| Compound | Symmetry | measured | Theory | Result |
|---|---|---|---|---|
| K3Ce3MgSe8 | R-3m | - | HSE06 | theoretical least direct gap 1.37 eV |
| Rb3AgPu2S6 | C2/m | - | HSE06 | theoretical least direct gap 1.39 eV |
| CsAlS3 | Cc | - | HSE06 | theoretical least direct gap 3.76 eV; theoretical band gap with spin-orbit coupling 3.64 eV |
| MgNiCo2O6 | P-1 | - | HSE06 | theoretical least direct gap 2.11 eV |
| Sb2Se3 (antimony triselenide) | C2/m | Sb2Se3 (orthorhombic, Pnma): band gap 1.2 eV (0 K, approximate), density 5.81 g/cm³ (298 K); Sb2Se3 (phase not stated): smallest direct gap 1.17 eV (polycrystal, stoichiometric) | HSE06+D3 | theoretical least direct gap 0.85 eV; theoretical band gap with spin-orbit coupling 0.62 eV; density 6.18 g/cm³; energy above competing phases 22 meV/atom |
| ZnCoO(PO4) | P-1 | - | HSE06 | theoretical least direct gap 2.73 eV |
| CuCd3InS5 | C2 | - | HSE06 | theoretical least direct gap 1.11 eV; theoretical band gap with spin-orbit coupling 1.10 eV |
| Rb3ScNp2S6 | C2/m | - | r2SCAN+rVV10 | theoretical least direct gap 0.71 eV |
| C8H6EuNO8 | P-1 | - | HSE06 | theoretical least direct gap 2.81 eV |
| Li2ZnSiSe4 | I-42m | - | HSE06 | theoretical least direct gap 3.00 eV |
| Y2MgVO6 | R-3 | - | HSE06 | theoretical least direct gap 2.92 eV |
| RbAuCl3 | I4/mmm | - | HSEsol | theoretical least direct gap 1.37 eV; theoretical band gap with spin-orbit coupling 1.30 eV; density 4.47 g/cm³; energy above competing phases 16 meV/atom |
| MnCrSb2O8 | Cmmm | - | HSE06 | theoretical least direct gap 2.88 eV; theoretical band gap with spin-orbit coupling 2.85 eV |
| FrTiVF6 | Imma | - | r2SCAN+U | theoretical least direct gap 0.69 eV; theoretical band gap with spin-orbit coupling 0.64 eV |
| LiLa2NbO6 | P21/c | - | HSE06 | theoretical least direct gap 5.16 eV; theoretical band gap with spin-orbit coupling 5.08 eV |
| K2SbF6 | P4_2/mnm | - | HSE06 | theoretical least direct gap 1.55 eV; theoretical band gap with spin-orbit coupling 1.48 eV |
| SrCaV(PO4)2 | P-1 | - | HSE06 | theoretical least direct gap 3.96 eV |
| Pb7Sb2F20 | C2/m | - | HSE06 | theoretical least direct gap 5.87 eV; theoretical band gap with spin-orbit coupling 5.40 eV |
| Na2ZnSiTe4 | I-42m | - | HSE06 | theoretical least direct gap 1.17 eV; theoretical band gap with spin-orbit coupling 1.04 eV; theoretical least direct gap with spin-orbit coupling 1.17 eV |
| C10H8N6 | P2_1 | - | HSE06 | theoretical least direct gap 4.30 eV; theoretical band gap with spin-orbit coupling 3.93 eV |
| Mg(VO)2(PO4)2 | C2/m | - | HSE06 | theoretical least direct gap 3.90 eV |
| MnGeO4 | P4_2/m | - | HSE06 | theoretical least direct gap 3.45 eV |
| CsAgTe | P-6m2 | - | HSE06 | theoretical least direct gap 1.50 eV; theoretical band gap with spin-orbit coupling 1.19 eV; theoretical least direct gap with spin-orbit coupling 1.31 eV |
| Na4SbO5 | I4 | - | HSE06 | theoretical least direct gap 0.75 eV; theoretical band gap with spin-orbit coupling 0.74 eV |
| demicheleite-(Br) (bismuth sulfide bromide) | - | BiSBr (Pnma): smallest direct gap 1.97 eV (nanostructure, diffuse reflectance) | rev-vdW-DF2 | theoretical least direct gap 1.90 eV |
| AuRhS2 | R-3m | - | HSE06 | theoretical least direct gap 2.34 eV |
| NaAgFeF6 | P4_2nm | - | HSE06 | theoretical least direct gap 2.18 eV |
| Zr3WN6 | Ia-3 | - | HSE06 | theoretical least direct gap 1.86 eV |
| BaFe2O4 (barium monoferrite) | I4_1/a | - | HSE06 | theoretical least direct gap 2.12 eV |
| MgZn2Se3 | Cmc2_1 | - | HSE06 | theoretical least direct gap 2.82 eV; density 4.48 g/cm³; energy above competing phases 9 meV/atom |
| ordered Ga0.75Al0.25P | I-42m | - | HSE06 | theoretical least direct gap 2.30 eV; theoretical band gap with spin-orbit coupling 2.25 eV |
| Li2BaPa2O7 | I4/mmm | - | HSE06 | theoretical least direct gap 5.03 eV; theoretical band gap with spin-orbit coupling 4.53 eV; theoretical least direct gap with spin-orbit coupling 4.53 eV |